Computed values

Ta2CoAl3 (space group R-3m); DFT (LDA); volume per atom: 14.1 Å³ per atom
Cd5Mg2Se2Te5 (space group R3m); DFT-PBEsol; volume per atom: 32.1 Å³ per atom
rutile SnO2 (space group P4_2/mnm), under uniaxial strain of +2.4% in the [001] direction; PET-OMAD-S (machine-learned potential); volume per atom: 12.3 Å³ per atom [measured: unstrained SnO2 (P42/mnm): volume 11.91 Å³/atom (diffraction)]
Be3Al6GeSi2N12 (space group Pc); DFT-r2SCAN; volume per atom: 9.5 Å³ per atom